Computed values

With r2SCAN, we obtain for orthorhombic Zr3N4 a highest mode slope of 5.4 cm-1/GPa, a highest mode Gruneisen parameter of 1.36, a least Gruneisen parameter of modes from 50 cm-1 of -1.5 and a bulk modulus of 197 GPa. In experiments on Zr3N4 (I-43d), the bulk modulus is 217 GPa (give or take 20, corrected for porosity, by picosecond laser ultrasonics, on a porous, oxygen-bearing polycrystal).
With r2SCAN, we obtain for NiTaP (space group Pnma, #62) a highest mode slope of 2.7 cm-1/GPa, a highest mode Gruneisen parameter of 1.56, a least Gruneisen parameter of modes from 50 cm-1 of 1.5 and a bulk modulus of 247 GPa.
Calculations on Zn3CdO4 (space group Pmn2_1, #31) with r2SCAN yield a highest mode slope of 5.3 cm-1/GPa, a highest mode Gruneisen parameter of 1.34, a least Gruneisen parameter of modes from 50 cm-1 of -2.5 and a bulk modulus of 138 GPa.
With r²SCAN+rVV10, we obtain for MnMgSe2 (space group P-4m2, #115) a highest mode slope of 6.9 cm-1/GPa, a highest mode Gruneisen parameter of 1.22, a least Gruneisen parameter of modes from 50 cm-1 of -2.2 and a bulk modulus of 53 GPa.
With r2SCAN, we obtain for Li2B4O7 (space group I41cd) a highest mode slope of 8.5 cm-1/GPa, a highest mode Gruneisen parameter of 0.21, a least Gruneisen parameter of modes from 50 cm-1 of -3.21 and a bulk modulus of 38 GPa.
Calculations on FeNd3O6 (space group Cmc2_1, #36) with r²SCAN+U yield a highest mode slope of 3.5 cm-1/GPa, a highest mode Gruneisen parameter of 0.73, a least Gruneisen parameter of modes from 50 cm-1 of 0.1 and a bulk modulus of 135 GPa.
Calculations on ScSiTe3 (space group P-31m, #162) with r²SCAN+rVV10 yield a highest mode slope of 4.5 cm-1/GPa, a highest mode Gruneisen parameter of 0.19, a least Gruneisen parameter of modes from 50 cm-1 of -0.1 and a bulk modulus of 23 GPa.
Calculations on TlCe3 (space group Pm-3m, #221) with r2SCAN yield a highest mode slope of 2.1 cm-1/GPa, a highest mode Gruneisen parameter of 0.80, a least Gruneisen parameter of modes from 50 cm-1 of 0.2 and a bulk modulus of 40 GPa.
With r2SCAN, we obtain for Zn3MgO4 (space group Cm, #8) a highest mode slope of 5.2 cm-1/GPa, a highest mode Gruneisen parameter of 1.34, a least Gruneisen parameter of modes from 50 cm-1 of -1.1 and a bulk modulus of 143 GPa.
Calculations on La2Mn2O3Se2 (space group I4/mmm) with r2SCAN yield a highest mode slope of 2.9 cm-1/GPa, a highest mode Gruneisen parameter of 0.49, a least Gruneisen parameter of modes from 50 cm-1 of -1.17 and a bulk modulus of 77 GPa.
With r2SCAN, we obtain for Ba3Sc2MoO9 (space group P-3m1) a highest mode slope of 6.8 cm-1/GPa, a highest mode Gruneisen parameter of 1.23, a least Gruneisen parameter of modes from 50 cm-1 of -0.1 and a bulk modulus of 142 GPa.
Calculations on FeCoAl12 (space group Amm2) with r2SCAN yield a highest mode slope of 5.8 cm-1/GPa, a highest mode Gruneisen parameter of 1.46, a least Gruneisen parameter of modes from 50 cm-1 of 0.6 and a bulk modulus of 117 GPa.
With r2SCAN, we obtain for Ga2BaH2 (space group P-3m1, #164) a highest mode slope of 12.7 cm-1/GPa, a highest mode Gruneisen parameter of 0.38, a least Gruneisen parameter of modes from 50 cm-1 of 0.37 and a bulk modulus of 45 GPa.
With r2SCAN, we obtain for four-layer hexagonal RuBaO3 a highest mode slope of 5.9 cm-1/GPa, a highest mode Gruneisen parameter of 1.02 and a bulk modulus of 107 GPa.
Calculations on clinobarylite (Be2BaSi2O7) with r2SCAN yield a highest mode slope of 5.0 cm-1/GPa, a highest mode Gruneisen parameter of 0.44, a least Gruneisen parameter of modes from 50 cm-1 of 0.15 and a bulk modulus of 93 GPa.
With r²SCAN+U, we obtain for FeCaF5 (space group P2_1/c, #14) a highest mode slope of 8.6 cm-1/GPa, a highest mode Gruneisen parameter of 0.74 and a bulk modulus of 53 GPa.
With r2SCAN, we obtain for Sc2CO (space group R-3m, #166) a highest mode slope of 3.6 cm-1/GPa, a highest mode Gruneisen parameter of 0.95, a least Gruneisen parameter of modes from 50 cm-1 of 0.81 and a bulk modulus of 173 GPa.
With r2SCAN, we obtain for TaY3O7 (space group C222_1, #20) a highest mode slope of 3.6 cm-1/GPa, a highest mode Gruneisen parameter of 0.56 and a bulk modulus of 141 GPa.
Calculations on BeZn3S4 (space group I-42m, #121) with r2SCAN yield a highest mode slope of 11.0 cm-1/GPa, a highest mode Gruneisen parameter of 1.77, a least Gruneisen parameter of modes from 50 cm-1 of -0.4 and a bulk modulus of 83 GPa.
Calculations on SrGe2O5 (space group P-1) with r2SCAN yield a highest mode slope of 5.7 cm-1/GPa, a highest mode Gruneisen parameter of 0.72 and a bulk modulus of 108 GPa.
Calculations on LuVO3 (space group Pnma) with r²SCAN+U yield a highest mode slope of 4.2 cm-1/GPa, a highest mode Gruneisen parameter of 1.30, a least Gruneisen parameter of modes from 50 cm-1 of 0.64 and a bulk modulus of 202 GPa.
Calculations on rock-salt YSe with r2SCAN yield a highest mode slope of 4.7 cm-1/GPa, a highest mode Gruneisen parameter of 1.93, a least Gruneisen parameter of modes from 50 cm-1 of 1.93 and a bulk modulus of 84 GPa. In the lab, YSe (Fm-3m) shows a bulk modulus of 82 GPa (powder, high-pressure energy-dispersive XRD).
Calculations on NbCoO4 (space group C2/m, #12) with r²SCAN+U yield a highest mode slope of 5.8 cm-1/GPa, a highest mode Gruneisen parameter of 1.19, a least Gruneisen parameter of modes from 50 cm-1 of -1.4 and a bulk modulus of 193 GPa.
With r2SCAN, we obtain for Ag2LaSi2 (space group I4/mmm, #139) a highest mode slope of 6.7 cm-1/GPa, a highest mode Gruneisen parameter of 1.55, a least Gruneisen parameter of modes from 50 cm-1 of 1.55 and a bulk modulus of 97 GPa.
Calculations on Ta3O6N (space group Cm, #8) with r2SCAN yield a highest mode slope of 5.6 cm-1/GPa, a highest mode Gruneisen parameter of 1.16 and a bulk modulus of 215 GPa.
Calculations on rhombohedral MnNiLa2O6 (space group R-3, #148) with r²SCAN+U yield a highest mode slope of 6.1 cm-1/GPa, a highest mode Gruneisen parameter of 1.64, a least Gruneisen parameter of modes from 50 cm-1 of -0.31 and a bulk modulus of 179 GPa.
Calculations on V2Mg3O8 (space group Cmce, #64) with r2SCAN yield a highest mode slope of 3.9 cm-1/GPa, a highest mode Gruneisen parameter of 0.51, a least Gruneisen parameter of modes from 50 cm-1 of 0.2 and a bulk modulus of 120 GPa.
Calculations on Cu3AsS4 (space group Pmn21) with r2SCAN yield a highest mode slope of 7.1 cm-1/GPa, a highest mode Gruneisen parameter of 1.66, a least Gruneisen parameter of modes from 50 cm-1 of -0.7 and a bulk modulus of 81 GPa.
With r2SCAN, we obtain for monoclinic Dy2O3 (space group C2/m) a highest mode slope of 4.8 cm-1/GPa, a highest mode Gruneisen parameter of 1.20, a least Gruneisen parameter of modes from 50 cm-1 of -2.2 and a bulk modulus of 158 GPa. Experiment gives Dy2O3 (Ia-3) a bulk modulus of 150 GPa (293 K).
With r2SCAN, we obtain for Ba3PtAl10O20 (space group C2/m) a highest mode slope of 5.3 cm-1/GPa, a highest mode Gruneisen parameter of 0.74, a least Gruneisen parameter of modes from 50 cm-1 of -0.3 and a bulk modulus of 131 GPa.